First-principles data

crystal; space group; theory; result; lab value
Pd₄Au₃Sb₂; No. 12; r²SCAN; "free-carrier plasma energy without interband screening 5.75 eV; lowest unscreened intraband plasma energy over electric-field directions 3.87 eV; energy of the lowest-lying plasmon 12.10 eV; plasmonic quality factor −ε_1/ε_2 at 633 nm 0.37; solar absorptance of an opaque sample 35 %; fraction of daylight transmitted by a 10-nm-thick film 29 %"; -
RbAu4Ga4; I4/m; r²SCAN; "free-carrier plasma energy without interband screening 3.91 eV; lowest unscreened intraband plasma energy over electric-field directions 3.60 eV; energy of the lowest-lying plasmon 10.37 eV; solar absorptance of an opaque sample 41 %; fraction of daylight transmitted by a 10-nm-thick film 15 %; hyperbolic spectral bandwidth Δ(ħω) 0.00 eV"; -
Ni₃Cu; No. 139; r²SCAN; "free-carrier plasma energy without interband screening 6.20 eV; lowest unscreened intraband plasma energy over electric-field directions 5.90 eV; energy of the lowest-lying plasmon 4.95 eV; extent of the optically clear region above the plasmon energy 0.00 eV; plasmonic quality factor −ε_1/ε_2 at 633 nm 0.78; solar absorptance of an opaque sample 27 %"; -
Y₃Mg₉Rh₂; No. 71; r²SCAN; "free-carrier plasma energy without interband screening 3.05 eV; lowest unscreened intraband plasma energy over electric-field directions 2.91 eV; energy of the lowest-lying plasmon 11.57 eV; plasmonic quality factor −ε_1/ε_2 at 633 nm 0.70; solar absorptance of an opaque sample 33 %; fraction of daylight transmitted by a 10-nm-thick film 34 %"; -
CaLaPtGa; No. 38; r²SCAN; "free-carrier plasma energy without interband screening 3.30 eV; lowest unscreened intraband plasma energy over electric-field directions 2.72 eV; energy of the lowest-lying plasmon 12.31 eV; plasmonic quality factor −ε_1/ε_2 at 633 nm 0.63; solar absorptance of an opaque sample 40 %; fraction of daylight transmitted by a 10-nm-thick film 41 %"; -
Mn₂NiPd₅; No. 139; r²SCAN; "free-carrier plasma energy without interband screening 5.85 eV; solar absorptance of an opaque sample 37 %; fraction of daylight transmitted by a 10-nm-thick film 19 %; hyperbolic spectral bandwidth Δ(ħω) 0.00 eV; ⟨ε_2^inter⟩ (800–2500 nm) 26"; -
MgNb5Ru6; Immm; r²SCAN; "free-carrier plasma energy without interband screening 2.74 eV; lowest unscreened intraband plasma energy over electric-field directions 2.69 eV; energy of the lowest-lying plasmon 23.00 eV; solar absorptance of an opaque sample 39 %; fraction of daylight transmitted by a 10-nm-thick film 12 %; hyperbolic spectral bandwidth Δ(ħω) 0.00 eV"; -
HoNiGa₂; No. 63; r²SCAN; "free-carrier plasma energy without interband screening 4.04 eV; lowest unscreened intraband plasma energy over electric-field directions 3.23 eV; energy of the lowest-lying plasmon 14.59 eV; plasmonic quality factor −ε_1/ε_2 at 633 nm 0.20; solar absorptance of an opaque sample 44 %; fraction of daylight transmitted by a 10-nm-thick film 26 %"; -
La₂RhPt₉; No. 65; r²SCAN; "free-carrier plasma energy without interband screening 4.46 eV; lowest unscreened intraband plasma energy over electric-field directions 3.87 eV; plasmonic quality factor −ε_1/ε_2 at 633 nm 0.29; solar absorptance of an opaque sample 35 %; fraction of daylight transmitted by a 10-nm-thick film 19 %; hyperbolic spectral bandwidth Δ(ħω) 0.00 eV"; -
Y₂PdZn₃Ga₄; No. 115; r²SCAN; "free-carrier plasma energy without interband screening 5.26 eV; lowest unscreened intraband plasma energy over electric-field directions 5.12 eV; energy of the lowest-lying plasmon 13.85 eV; plasmonic quality factor −ε_1/ε_2 at 633 nm 0.19; solar absorptance of an opaque sample 37 %; fraction of daylight transmitted by a 10-nm-thick film 22 %"; -
Ti₃GaC; No. 63; r²SCAN; "free-carrier plasma energy without interband screening 3.79 eV; lowest unscreened intraband plasma energy over electric-field directions 2.36 eV; energy of the lowest-lying plasmon 18.12 eV; solar absorptance of an opaque sample 49 %; fraction of daylight transmitted by a 10-nm-thick film 25 %; hyperbolic spectral bandwidth Δ(ħω) 0.00 eV"; -
Y₂AuSn₃; No. 69; r²SCAN; "free-carrier plasma energy without interband screening 3.40 eV; lowest unscreened intraband plasma energy over electric-field directions 2.57 eV; energy of the lowest-lying plasmon 13.02 eV; plasmonic quality factor −ε_1/ε_2 at 633 nm 0.18; solar absorptance of an opaque sample 41 %; fraction of daylight transmitted by a 10-nm-thick film 22 %"; -
Y2Cu3Ga4Al; P-4m2; r²SCAN; "free-carrier plasma energy without interband screening 5.39 eV; lowest unscreened intraband plasma energy over electric-field directions 4.70 eV; energy of the lowest-lying plasmon 14.26 eV; solar absorptance of an opaque sample 40 %; fraction of daylight transmitted by a 10-nm-thick film 27 %; hyperbolic spectral bandwidth Δ(ħω) 0.00 eV"; -
Y₃RuZn₈; No. 160; r²SCAN; "free-carrier plasma energy without interband screening 2.77 eV; lowest unscreened intraband plasma energy over electric-field directions 2.26 eV; energy of the lowest-lying plasmon 13.86 eV; plasmonic quality factor −ε_1/ε_2 at 633 nm 0.12; solar absorptance of an opaque sample 42 %; fraction of daylight transmitted by a 10-nm-thick film 23 %"; -
Sc₂IrAuGa₄; No. 38; r²SCAN; "free-carrier plasma energy without interband screening 3.89 eV; lowest unscreened intraband plasma energy over electric-field directions 3.04 eV; energy of the lowest-lying plasmon 14.76 eV; solar absorptance of an opaque sample 45 %; fraction of daylight transmitted by a 10-nm-thick film 23 %; hyperbolic spectral bandwidth Δ(ħω) 0.00 eV"; -
YRhSn2; Cmcm; r²SCAN; "free-carrier plasma energy without interband screening 3.70 eV; lowest unscreened intraband plasma energy over electric-field directions 3.30 eV; energy of the lowest-lying plasmon 14.47 eV; solar absorptance of an opaque sample 48 %; fraction of daylight transmitted by a 10-nm-thick film 28 %; hyperbolic spectral bandwidth Δ(ħω) 0.00 eV"; -
CaInBi₄; No. 63; r2SCAN+rVV10; "free-carrier plasma energy without interband screening 5.59 eV; lowest unscreened intraband plasma energy over electric-field directions 5.17 eV; energy of the lowest-lying plasmon 13.37 eV; plasmonic quality factor −ε_1/ε_2 at 633 nm 1.4; solar absorptance of an opaque sample 22 %; fraction of daylight transmitted by a 10-nm-thick film 27 %"; -
Ba3Ni4Ga4; I-43m; r²SCAN; "free-carrier plasma energy without interband screening 2.99 eV; energy of the lowest-lying plasmon 11.25 eV; plasmonic quality factor −ε_1/ε_2 at 633 nm 0.05; solar absorptance of an opaque sample 43 %; fraction of daylight transmitted by a 10-nm-thick film 28 %; ⟨ε_2^inter⟩ (800–2500 nm) 33"; -
VCrNiPt; No. 47; r²SCAN; "free-carrier plasma energy without interband screening 4.50 eV; lowest unscreened intraband plasma energy over electric-field directions 3.91 eV; energy of the lowest-lying plasmon 12.00 eV; solar absorptance of an opaque sample 38 %; fraction of daylight transmitted by a 10-nm-thick film 11 %; hyperbolic spectral bandwidth Δ(ħω) 0.00 eV"; -
ω-Fe; P6/mmm; r²SCAN; "free-carrier plasma energy without interband screening 6.75 eV; lowest unscreened intraband plasma energy over electric-field directions 6.37 eV; energy of the lowest-lying plasmon 9.32 eV; plasmonic quality factor −ε_1/ε_2 at 633 nm 0.03; solar absorptance of an opaque sample 36 %; fraction of daylight transmitted by a 10-nm-thick film 21 %"; Fe (Im-3m): plasma energy 4.09 eV (by Drude fit to optical constants)
La2Ni2Zn; C2/c; r²SCAN; "free-carrier plasma energy without interband screening 2.75 eV; lowest unscreened intraband plasma energy over electric-field directions 2.41 eV; energy of the lowest-lying plasmon 12.06 eV; plasmonic quality factor −ε_1/ε_2 at 633 nm 0.13; solar absorptance of an opaque sample 38 %; fraction of daylight transmitted by a 10-nm-thick film 21 %"; -
BaMgGa₃; No. 63; r²SCAN; "free-carrier plasma energy without interband screening 3.34 eV; lowest unscreened intraband plasma energy over electric-field directions 2.58 eV; energy of the lowest-lying plasmon 11.16 eV; solar absorptance of an opaque sample 47 %; fraction of daylight transmitted by a 10-nm-thick film 25 %; hyperbolic spectral bandwidth Δ(ħω) 0.00 eV"; -
YTi₂Ni₉; No. 123; r²SCAN; "free-carrier plasma energy without interband screening 2.99 eV; energy of the lowest-lying plasmon 14.52 eV; solar absorptance of an opaque sample 39 %; fraction of daylight transmitted by a 10-nm-thick film 10 %; hyperbolic spectral bandwidth Δ(ħω) 0.00 eV; ⟨ε_2^inter⟩ (800–2500 nm) 26"; -
Ti2Fe2Co2InGa; P-4m2; r²SCAN; "free-carrier plasma energy without interband screening 2.24 eV; lowest unscreened intraband plasma energy over electric-field directions 1.63 eV; energy of the lowest-lying plasmon 15.08 eV; solar absorptance of an opaque sample 45 %; fraction of daylight transmitted by a 10-nm-thick film 22 %; hyperbolic spectral bandwidth Δ(ħω) 0.00 eV"; -